Calculated properties

compound & space group & case & theory & remark & result & experimental value \\
\hline
Nb$_{4}$Ru$_{4}$TcY & P4/m & - & anisotropic Eliashberg theory in r2SCAN & - & superconducting transition temperature from anisotropic Eliashberg theory with the r2SCAN functional 5.8 K & - \\
MnN$_{4}$Nb$_{3}$ & Pm$\bar{3}$m & - & r2SCAN meta-GGA & - & volumetric mass density 7.68 g/cm3; atomisation energy per atom 6.21 eV/atom; electronic DOS g(E$_{F}$) 0.433 per eV per atom & - \\
Ni$_{2}$Ti$_{3}$ & P$\bar{3}$m1 & - & r2SCAN meta-GGA & doubtful & C$_{44}$ 41.55 GPa; Poisson's ratio (Voigt–Reuss–Hill average) 0.372; aggregate compressional wave velocity V$_{P}$ 5.748 km/s; transverse acoustic velocity v$_{T}$ in polycrystalline form 2.593 km/s; θ$_{D}$ from the mean sound velocity 351.1 K & - \\
AsIrS & Pmn2$_{1}$ & - & HSE06 hybrid DFT & - & computed lowest direct bandgap 2.32 eV & - \\
CaNi(OH)6 & R3 & - & r2SCAN+rVV10 & - & volumetric mass density 2.90 g/cm3; energy relative to competing phases 32 meV per atom; atomisation energy per atom 4.10 eV/atom & - \\
B2 cobalt aluminide & - & pressure: 6 GPa & AM05 & - & DOS within ~0.2 eV of E$_{F}$ 0.380 states/eV per atom; average Fermi velocity 3.069 10⁵ m/s & - \\
B$_{2}$NaO$_{6}$Ta & R$\bar{3}$ & - & r2SCAN, on the structure from r2SCAN, of the electrons alone, at long wavelengths & - & r2SCAN refractive index 1.816; r2SCAN birefringence 0.255 & - \\
V$_{3}$Si (trivanadium silicide) & P6$_{3}$/mmc & - & GGA-PBEsol & - & atomic volume 12.8 Å3/atom & V3Si (Pm-3n): volume = 13.30 Å³/atom (diffraction) \\
KI & Fm-3m & at 2 GPa & GGA-PBEsol & doubtful: the k-mesh, or the interpolation on it, may be too coarse & direction-averaged CLTE at 300 K 23.15 10⁻⁶/K; Grüneisen coefficient at a temperature of 300 K 1.406 & KI (Fm-3m) at ambient pressure: linear thermal expansion coefficient = 43 10⁻⁶/K (313 K), Grüneisen parameter = 1.41 \\
Chevrel-phase KMo$_{6}$S$_{8}$ & - & - & r2SCAN meta-GGA & - & highest magnetic moment on any atom 0.12 μ_B; net magnetization 0.05 T; spin polarization ratio at the Fermi energy (absolute value) 40 %; ferromagnetic stabilization energy relative to the lowest competing magnetic order 4.6 meV per magnetic atom & - \\
α-gallium & - & - & GGA-PBE & - & lowest optical phonon frequency at Γ (imaginary shown as negative) 68.26 cm^-1 & - \\
Li3InCl6 & Fmmm & - & GGA-PBEsol & - & volumetric mass density 2.79 g/cm3 & - \\
NaHgF2 & R-3m & - & r2SCAN meta-GGA & - & volumetric mass density 6.883 g/cm3; average nearest-neighbor distance 2.246 angstrom; length of lattice vector a 3.223 angstrom; cell parameter along the c axis 21.04 angstrom; mean distance between the mercury site and the 2 closest atoms 2.255 angstrom & - \\
AgNiSn2 & P-3m1 & - & r2SCAN meta-GGA & - & ⟨ρλ⟩ (orientational average) 11.19 10⁻¹⁶ Ω m²; basal-plane ρλ 9.631 10⁻¹⁶ Ω m²; ρλ along the c-axis 16.54 10⁻¹⁶ Ω m²; Poisson's ratio (Voigt–Reuss–Hill average) 0.316; aggregate compressional wave velocity V$_{P}$ 4.041 km/s; transverse acoustic velocity v$_{T}$ in polycrystalline form 2.094 km/s & - \\
Bi$_{2}$C$_{2}$O$_{10}$S & P$\bar{4}$2$_{1}$m & - & r2SCAN meta-GGA & - & atomic volume 15.4 Å3/atom & - \\
Li$_{2}$SnF$_{6}$ (lithium hexafluorostannate) & P4$_{2}$/mnm & - & HSE06 hybrid DFT & - & computed energy gap 7.72 eV & - \\
SiSn & P-6m2 & - & GGA-PBEsol & - & volumetric mass density 4.542 g/cm3; average nearest-neighbor distance 2.479 angstrom; length of lattice vector a 4.220 angstrom; cell parameter along the c axis 6.961 angstrom; mean distance between the tin site and the 4 closest atoms 2.650 angstrom & - \\
Sn$_{4}$YYb & Amm2 & - & GGA-PBEsol & - & electrical resistivity at 300 K 20.6 uOhm cm & - \\
GaAlO3 & Cc & (010) surface, 5.6 Å film & HSE06@PBE & - & computed minimum direct energy gap 4.943 eV & GaAlO3 (alloy, R-3c): band gap = 6.45 eV (film, XPS energy-loss onset) \\
Cu$_{3}$Ni$_{3}$Sn$_{2}$ & P$\bar{6}$m2 & - & AM05 & - & E$_{form}$ -0.14 eV/atom & - \\
C$_{5}$H$_{8}$O$_{4}$Se$_{2}$ & P1 & - & r2SCAN+D4 & - & volumetric mass density 2.12 g/cm3 & - \\
Ba2Fe2O5 & I4/mmm & - & r2SCAN+U & - & volumetric mass density 5.89 g/cm3 & - \\
Zr5CuP3 & P63/mcm & - & r2SCAN meta-GGA & - & atomic volume 17.2 Å3/atom & - \\
U2TcN2 & I4/mmm & - & r2SCAN meta-GGA & the crystal is unstable & exothermicity of the reaction with ice 3.12 eV per molecule & - \\